Simulation summary

Compound	Space group	System	Method	Remark	Result	experiment
Ru2B(0001) surface	P63/mmc	slab: large	r2SCAN	-	ΔE_N* (r2SCAN) -0.84 eV; ΔE_O* (r2SCAN) -0.30 eV; E_ads(N) − E_ads(O) (r2SCAN) -0.54 eV	-
In4AlNSb4	R3m	-	PET-OMAD-S (machine-learned potential)	without LO-TO splitting	highest phonon wavenumber at q = 0 (without LO–TO splitting) 698 cm⁻¹	-
Hg8S6TeSe	Pm	-	r2SCAN	-	lowest optical phonon frequency at Γ (imaginary shown as negative) 15.65 cm⁻¹	-
Sc3Zr3IrTe2	P-62m	-	r2SCAN	-	magnitude of the Zr quadrupole coupling constant 21.8 MHz; highest Zr NQR frequency 5.81 MHz; zz component of the Te electric-field-gradient tensor in its principal axis system -7.90 ×10²¹ V/m²; asymmetry parameter of the electric field gradient at Te 0.00	-
Al6N5P	P31m	+1.2% biaxial strain in the (0001) plane	PET-OMAD-S (machine-learned potential)	-	E_strained − E_unstrained 3.831 meV/atom; direction-averaged in-plane stress σip (positive for tension) 4.312 GPa	-
ε-iron monosilicide	P213	-	r²SCAN0	-	local spin moment on Fe 2.33 Bohr magnetons	-
TmLuS2Br2	Pmm2	-	r²SCAN+rVV10 shifted to the HSE06 gap	-	n (E ∥ a, λ = 589 nm) 2.22; real part of the refractive index for E ∥ b at 589 nm 2.27; refractive index along the c axis at 589 nm 2.12	-
KSr(BH4)3	Pna21	-	r2SCAN	-	upper-bound estimate of the polarization reversal barrier Eb 209 meV/atom; upper limit on the depth of the polar energy well 134 meV/atom; nonpolar reference energy per atom above the polar state 134 meV/atom	-
HfRu3Al2	P4/mmm	-	r2SCAN	-	minimum ruthenium–aluminum bond distance d_min 2.62 angstrom; minimum hafnium–ruthenium bond distance d_min 2.73 angstrom	-
α-tin selenide(011) surface	-	outermost layer Sn, subsurface Se, from the bulk band edges	HSE06	-	surface electron affinity (EA) 3.79 eV	SnSe (orthorhombic (GeS-type, Pnma)): surface electron affinity 4.03 eV ((100) face, photoemission plus optical absorption)
La4As3	I-43d	-	PBEsol	-	modulus of rigidity (G) 36 GPa; E 92 GPa	-
Ti2Fe3Pt3	Pmmm	-	PBEsol	doubtful	mean atomic volume 13.4 Å^3/atom	-
barium zinc oxysulfide	Cmcm	-	vdW-DF-cx	-	mean atomic volume 19.0 Å^3/atom	volume 19.47 Å³/atom (240 K, diffraction)
Ag2HgSiSe3Te	Cm	ε_biax = -0.75% in the (001) plane	PBEsol	-	lowest optical phonon frequency at Γ (imaginary shown as negative) 15.94 cm⁻¹	-
MgAgAu2Zn2	P-3m1	-	r2SCAN	-	optical absorption per unit volume of a small spherical particle in water between 400 and 700 nm 16 μm²/μm³; optical absorption per unit volume of a small spherical particle in water between 700 and 1350 nm 1.6 μm²/μm³	-
cubic Ti3Sb	-	point defect Ga_Sb, x_Ga = 12.5%	LDA	-	DOS within ~0.4 eV of EF 1.511 states/eV per atom	-
In0.4375Al0.5625As0.625Sb0.375/In0.9375Al0.0625As0.875Sb0.125 interface, strained to GaSb (001)	-	-	HSE06+SOC	-	CBO (second layer relative to the first layer) -0.756 eV; VBO (first layer relative to the second layer) -0.011 eV; calculated band gap Eg of the first layer 1.017 eV; calculated band gap Eg of the second layer 0.250 eV	-
C6H15NO2	P-1	-	r²SCAN+rVV10	-	modulus of rigidity (G) 4.6 GPa; E 12.2 GPa; Poisson's ratio (μ) 0.33; mass density 1.15 g/cm³; bulk modulus B 11.1 GPa; Ranganathan–Ostoja-Starzewski anisotropy index 2.2	-
Ag2SeS3	Cc	-	r2SCAN	-	formation energy from the elements -0.02 eV/atom	-
ZnNiCoF6	P-31c	-	r²SCAN+U	-	zz component of the F electric-field-gradient tensor in its principal axis system -8.78 ×10²¹ V/m²; asymmetry parameter of the electric field gradient at F 0.76	-
SrCuPuS4	P21/m	-	r2SCAN	-	minimum copper–sulfur bond distance d_min 2.25 angstrom; minimum plutonium–sulfur bond distance d_min 2.71 angstrom; minimum strontium–sulfur bond distance d_min 2.94 angstrom	-
MgCoSi2O6	C2/c	-	r²SCAN+U	-	net spin moment 0.00 μ_B/atom	-
Zr2VZn	P4/mmm	-	r2SCAN	-	bare conduction-electron plasma energy Ep 2.27 eV; minimum Drude plasma frequency over polarization directions 2.05 eV; lowest-energy plasmon 15.96 eV; total solar absorptance of an opaque surface 47 %; visible transmittance T_vis at a film thickness of 10 nm 24 %; bandwidth of hyperbolic dispersion 0.00 eV	-
La4MnSn8	Pmm2	-	r2SCAN	-	average volume of lanthanum atoms by Bader partitioning 24.5 Å³; average volume of manganese atoms by Bader partitioning 16.8 Å³; average volume of tin atoms by Bader partitioning 32.6 Å³	-